First-principles data

SmTiO3Cl (C2/m) / DFT (r2SCAN) / volume: 16 Å³/atom; vs observed: volume = 15.44 Å³/atom (diffraction)
Nb8V3N12 (P-31m) / DFT (r2SCAN) / volume: 10 Å³/atom
SrGd1.75Y0.25O4 (Pnma), chemically disordered alloy / DFT (r2SCAN) / volume: 15 Å³/atom
Rb3Zn2NiF9 (P-3m1) / r²SCAN+U / volume: 14 Å³/atom
ordered In0.375Ga0.625P0.25As0.75 (R3m), +1.6% biaxial strain in the (0001) plane / CAM-B3LYP / volume: 25 Å³/atom
Br (C2/m), at 4 GPa / rVV10 / volume: 27 Å³/atom; vs observed: Br (Cmce) at ambient pressure: volume = 33.99 Å³/atom (250 K, diffraction)
Ge5Si3 (Pm) / DFT (r2SCAN) / volume: 22 Å³/atom
Pr4Si3S12 (R3c) / DFT (r2SCAN) / volume: 23 Å³/atom
CrPt7 (P-1) / DFT-PBEsol / volume: 15 Å³/atom
Mg2Ag5Ga4 (P-1) / DFT (r2SCAN) / volume: 18 Å³/atom
Hf3Au4Ge2 (P-62m) / DFT (r2SCAN) / volume: 18 Å³/atom
zinc-blende ZnSe (F-43m) / vdW-DF2 / volume: 26 Å³/atom; vs observed: volume = 22.55 Å³/atom (diffraction)